DFT results

| Formula | Space group | Case | Functional | Remark | Result | experiment |
|---|---|---|---|---|---|---|
| MgHfNi2Bi2 | I-42d | electrons | r2SCAN + spin-orbit coupling | The undoped crystal's own electrons and holes change the coefficient by 10 μV/K or more up to 10¹⁸ per cm³ at 300 K, up to 10²⁰ at 600 K and up to 10²⁰ at 900 K, and the second set's often at heavier doping and lower temperature too. Those values, of which some even have their sign reversed, hang on the gap, and on giving electrons and holes the same relaxation time. HSE06 gives these bands a gap of 0.26 eV | absolute Seebeck coefficient S(T = 900 K) at doping level N = 1e+18 cm⁻³ 19 μV/K; absolute Seebeck coefficient S(T = 900 K) at doping level N = 1e+19 cm⁻³ -10 μV/K; absolute Seebeck coefficient S(T = 900 K) at doping level N = 1e+20 cm⁻³ -213 μV/K; absolute Seebeck coefficient S(T = 900 K) at doping level N = 1e+21 cm⁻³ -170 μV/K | - |
| Ti4CAs2N | P-3m1 | - | r2SCAN | - | B<sub>0</sub> 187 GPa | - |
| Ag<sub>3</sub>KS<sub>4</sub>Ti | P-43m, cubic | - | r2SCAN+rVV10 | - | density of states effective mass for electrons 0.70 m₀; effective conduction band density of states (300 K) 1.5e+19 cm^-3; gap to the next-higher conduction band 0.24 eV; hole mass 0.82 m₀; density of states effective mass of holes 2.0 m₀; VB effective density of states at 300 K 7.3e+19 cm^-3 | - |
| Ba3SrN2F2 | Cm | - | r2SCAN + spin-orbit coupling | The undoped crystal's own electrons and holes change the coefficient by 10 μV/K or more up to 10¹⁸ per cm³ at 900 K, and the second set's often at heavier doping and lower temperature too. Those values hang on the gap, and on giving electrons and holes the same relaxation time. r2SCAN usually makes a gap too narrow. HSE06 gives these bands a gap of 2.14 eV; The holes are so heavy that they may hop rather than move in bands, which the calculation assumes | intrinsic electrical conductivity in the most conductive direction divided by the relaxation time at 900 K 0.0047 ×10¹⁸ per Ω m s; σ<sub>2</sub>/τ (undoped, 900 K) 0.0043 ×10¹⁸ per Ω m s; undoped σ/τ along the least conducting axis at 900 K 0.0039 ×10¹⁸ per Ω m s | - |
| nine-layer rhombohedral BaO<sub>3</sub>Ru | - | +0.8% [0001] uniaxial strain | HSE12s+SOC | - | average volume per atom 13.7 Å^3/atom | unstrained BaO3Ru (R-3m): volume 13.78 Å³/atom (diffraction) |
| Mg<sub>2</sub>Pt<sub>5</sub>Sb | Pbam, orthorhombic | - | r2SCAN | - | Pt 5d PDOS at E<sub>F</sub> (states/eV/Pt atom) 0.38; Sb 5s PDOS at E<sub>F</sub> (states/eV/Sb atom) 0.14; Sb 5p PDOS at E<sub>F</sub> (states/eV/Sb atom) 0.32 | - |
| tetragonal BiClO | P4/nmm, tetragonal | missing Bi atom, at the allowed chemical potentials that minimize its formation energy | r2SCAN+rVV10 with HSE06 band edges | further charges may be stable | formation energy for E<sub>F</sub> in the middle of the band gap 2.53 eV | - |
| GaO<sub>4</sub>YZn | P-1, triclinic | - | r2SCAN | - | formation energy with respect to competing phases 50 meV/atom; E<sub>coh</sub> per atom 5.41 eV/atom | - |
| F<sub>5</sub>ORb<sub>2</sub>TlZr | I4mm, tetragonal | - | r2SCAN | - | electron occupation of the 4d subshell per zirconium atom 1.7; occupied Zr 4d band center relative to the valence band maximum -3.87 eV; electron occupation of the 2p subshell per oxygen atom 4.9; occupied O 2p band center relative to the valence band maximum -1.33 eV; electron occupation of the 2p subshell per fluorine atom 5.6; occupied F 2p band center relative to the valence band maximum -4.00 eV | - |
| VPt<sub>2</sub> on a 6H-SiC(000-1) substrate | - | - | r2SCAN with HSE06 band edges | this method failed its lab check | E<sub>c</sub> − E<sub>F</sub> at the interface 0.74 eV; E<sub>F</sub> − E<sub>v</sub> at the interface 2.17 eV | - |
| AlGePr | I4<sub>1</sub>md, tetragonal | (0 0 1) surface, Ge-terminated, with Pr beneath | r2SCAN | - | electron work function 4.78 eV | - |
| Cr4Zn2CN | P-3m1 | - | r2SCAN | - | heat of formation -0.17 eV/atom | - |
| MgI<sub>2</sub>(01-11)/La<sub>2</sub>O<sub>2</sub>Te(102) interface, lattice match 2 | - | - | r2SCAN+rVV10 | - | work of separation per unit area 0.570 J/m²; shortest interfacial contact distance 1.93 Å; interface dipole (ID) -0.112 eV | - |
| AgGaS<sub>3</sub>Zn | Cm, monoclinic | Zn antisite on the Ag site | r2SCAN with HSE06 band edges | - | donor level (+/0) above E<sub>v</sub> 1.90 eV; donor level (+/0) below E<sub>c</sub> 0.03 eV | - |
| Li2O2 | P21/c | - | r2SCAN | - | mass per unit volume 2.16 g/cc; E<sub>coh</sub> per atom 3.70 eV/atom | Li2O2 (P63/mmc): density 2.3 g/cm³ |
| FeNb<sub>4</sub>Si | P4/mcc, tetragonal | - | r2SCAN | - | DOS(E<sub>F</sub>) 0.91 per eV per atom | - |